First-principles data

[HSE06] Cs5NaAs2 in P63/mmc: computed band gap = 0.51 eV
[SOGGA] CoIr6Al in P4/mmm, on the lattice of CoCu6Al: computed band gap = 0.00 eV
[HISS] In2Al2NP3 in Pmm2, no. 25, +3% uniaxial strain along [010]: computed band gap = 1.17 eV
[HSE06] IrSi in Pmmn, no. 59, on the lattice of NiSi: computed band gap = 0.00 eV
[HSE06] EuBr2·H2O in Pnma, no. 62: computed band gap = 3.47 eV
[HSE06] ScZrRuPt in F-43m, -1% biaxial strain in the (001) plane: computed band gap = 0.00 eV
[r2SCAN+rVV10] CsCdIrBr6 in P312, no. 149: computed band gap = 2.35 eV
[vdW-DF-cx] AuLiCu2 in P4/mmm, no. 123: computed band gap = 0.00 eV
[HISS] Ag3CuAl3 (110) surface in I4mm, no. 107, 4.2 Å film: computed band gap = 0.00 eV
[HSE06] BiCdIrO6 in P-31c: computed band gap = 0.82 eV
[HSE06] Ba3V2O7 in I4/mmm, no. 139: computed band gap = 1.21 eV
[r²SCAN] InAl2C in P63/mmc, no. 194: computed band gap = 0.00 eV
[r²SCAN] URu2Rh in P4/mmm, no. 123: computed band gap = 0.00 eV
[PBEsol with its own U and V] wolframite NiWO4, on the r2SCAN+U structure: computed band gap = 3.54 eV; vs experimental value: optical gap = 3.0 eV (from a Tauc plot that assumes an indirect gap, at room temperature, by optical absorption, on a platelet of compacted powder)
[HSE06] Rh3Se2 in C2/c: computed band gap = 0.00 eV
[G0W0 with spin-orbit coupling] GaAlO3 in R3c, no. 161: computed band gap = 6.89 eV; vs experimental value: GaAlO3 (alloy, R-3c): band gap = 6.45 eV (film, XPS energy-loss onset)
[HSE06] Cs4RbF6 in R-3c, no. 167: computed band gap = 0.33 eV
[HSE06] YS2 in Pnma: computed band gap = 1.00 eV
[r²SCAN] W2Ru7Co in P3m1, no. 156, +2.25% shear strain between [1-100] and [0001]: computed band gap = 0.00 eV
[PBEsol] WMnFeGa in F-43m, no. 216: computed band gap = 0.00 eV
[HSE06] Cs3NaCr2O8 in P-3m1: computed band gap = 4.49 eV
[HSE06] Sb3AsS6 in Pmc21, no. 26: computed band gap = 1.44 eV
[HSE06] PbBiO2I in I4mm, no. 107: computed band gap = 2.58 eV; vs experimental value: PbBiO2I (alloy, I4/mmm): band gap = 2.34 eV (optical absorption)
[rVV10] gamma-GeSe in P63mc: computed band gap = 0.00 eV; vs experimental value: GeSe (P63mc): optical gap = 0.5 eV (nanostructure, doped, 295 K, synchrotron FTIR absorbance)